{"formula": "defect chalcopyrite zinc gallium telluride", "xc": "PBEsol", "shear modulus (Hill average) [GPa]": 21.56, "Young's modulus (Hill average) [GPa]": 53.63, "elastic constant C11 [GPa]": 52.70, "elastic constant C12 [GPa]": 24.13, "elastic constant C13 [GPa]": 26.32}
{"formula": "cubic rubidium selenide", "case": "under 0.5 GPa pressure", "xc": "PBEsol", "shear modulus (Hill average) [GPa]": 7.07, "Young's modulus (Hill average) [GPa]": 18.72, "elastic constant C11 [GPa]": 28.81, "elastic constant C12 [GPa]": 12.10, "elastic constant C44 [GPa]": 6.32}
{"formula": "TiMoN", "sg": "I4̄m2, #119", "xc": "PET-OMAD-S (machine-learned potential)", "shear modulus (Hill average) [GPa]": 105.7, "Young's modulus (Hill average) [GPa]": 273.4, "elastic constant C11 [GPa]": 428.7, "elastic constant C12 [GPa]": 128.5, "elastic constant C13 [GPa]": 165.5, "elastic constant C33 [GPa]": 256.6}
{"formula": "BN", "sg": "F-43m", "case": "-4.5% biaxial strain in the (001) plane", "xc": "PBEsol", "shear modulus (Hill average) [GPa]": 431.8, "Young's modulus (Hill average) [GPa]": 1004, "energy relative to the unstrained cell [meV/atom]": 72.89, "mean in-plane stress, positive in tension [GPa]": -47.35, "Poisson's ratio (Hill average)": 0.163, "expt.": "unstrained BN (cubic, F-43m): shear modulus = 409 GPa, Young's modulus = 850 GPa (polycrystal, bulk, 100 nm indent depth, nanoindentation), Poisson's ratio = 0.15"}
{"formula": "magnesium germanium nitride", "sg": "R3̄m, #166", "xc": "PET-OMat-S (machine-learned potential)", "shear modulus (Hill average) [GPa]": 139.9, "Young's modulus (Hill average) [GPa]": 336.6, "elastic constant C11 [GPa]": 427.2, "elastic constant C12 [GPa]": 110.5, "elastic constant C13 [GPa]": 46.84, "elastic constant C33 [GPa]": 440.4}
{"formula": "WSiC₂", "sg": "R3m, #160", "xc": "PET-OMAD-S (machine-learned potential)", "shear modulus (Hill average) [GPa]": 81.84, "Young's modulus (Hill average) [GPa]": 219.3, "elastic constant C11 [GPa]": 350.3, "elastic constant C12 [GPa]": 145.0, "elastic constant C13 [GPa]": 157.2, "elastic constant C33 [GPa]": 448.1}
{"formula": "Na₇LiSe₄", "sg": "P4̄3m, #215", "xc": "PBEsol", "shear modulus (Hill average) [GPa]": 14.89, "Young's modulus (Hill average) [GPa]": 37.63, "highest zone-centre vibration of the computed cell [cm⁻¹]": 264.6, "energy of mixing from Li2Se and Na2Se in the Fm-3m structure [meV/atom]": 18.37, "Poisson's ratio (Hill average)": 0.264, "longitudinal speed of sound in a polycrystal [km/s]": 4.157}
{"formula": "wurtzite ZnS", "sg": "P63mc", "case": "+0.75% biaxial strain in the (0001) plane", "xc": "PBEsol", "shear modulus (Hill average) [GPa]": 33.78, "Young's modulus (Hill average) [GPa]": 88.21, "elastic constant C11 [GPa]": 122.6, "elastic constant C12 [GPa]": 56.47, "elastic constant C13 [GPa]": 44.29, "expt.": "unstrained ZnS (P63mc): shear modulus = 33.3 GPa (single crystal), Young's modulus = 87.3 GPa (single crystal), C11 = 122 GPa (single crystal, ultrasonic), C12 = 59 GPa (single crystal, ultrasonic), C13 = 46 GPa (single crystal, ultrasonic)"}
{"formula": "Sc₃InN₄", "sg": "R3̄m, #166", "xc": "PET-MAD-S 1.6 (machine-learned potential)", "shear modulus (Hill average) [GPa]": 137.6, "Young's modulus (Hill average) [GPa]": 334.4, "elastic constant C11 [GPa]": 402.8, "elastic constant C12 [GPa]": 99.07, "elastic constant C13 [GPa]": 88.08, "elastic constant C33 [GPa]": 402.6}
{"formula": "InGaN2", "sg": "P3m1", "case": "-2% biaxial strain in the (0001) plane", "xc": "PBEsol", "shear modulus (Hill average) [GPa]": 71.91, "Young's modulus (Hill average) [GPa]": 189.6, "elastic constant C11 [GPa]": 273.4, "elastic constant C12 [GPa]": 127.8, "elastic constant C13 [GPa]": 104.3}
{"formula": "rock-salt strontium selenide", "xc": "PBE", "shear modulus (Hill average) [GPa]": 27.15, "Young's modulus (Hill average) [GPa]": 66.79, "elastic constant C11 [GPa]": 93.14, "elastic constant C12 [GPa]": 15.34, "elastic constant C44 [GPa]": 21.26, "highest zone-centre vibration of the computed cell [cm⁻¹]": 139.6}
{"formula": "Ag₂InGaTe₄", "sg": "I4̄, #82", "xc": "PET-OMAD-S (machine-learned potential)", "shear modulus (Hill average) [GPa]": 16.52, "Young's modulus (Hill average) [GPa]": 43.99, "highest zone-centre vibration of the computed cell [cm⁻¹]": 193.5, "energy of mixing from AgInTe2 and AgGaTe2 in the I-42d structure [meV/atom]": 1.397, "Poisson's ratio (Hill average)": 0.331, "longitudinal speed of sound in a polycrystal [km/s]": 3.308}
{"formula": "fluorite-type strontium fluoride", "case": "under 6 GPa pressure", "xc": "PBEsol", "shear modulus (Hill average) [GPa]": 37.61, "Young's modulus (Hill average) [GPa]": 100.3, "elastic constant C11 [GPa]": 154.1, "elastic constant C12 [GPa]": 73.05, "elastic constant C44 [GPa]": 35.78, "expt.": "SrF2 (Fm-3m) at ambient pressure: shear modulus = 35 GPa, Young's modulus = 85 GPa (single crystal), C11 = 121.6 GPa (300 K, ultrasonic pulse-echo), C44 = 31.9 GPa (298 K, ultrasonic pulse superposition); SrF2 (fluorite, Fm-3m) at ambient pressure: C12 = 43.05 GPa (single crystal, 300 K, ultrasonic)"}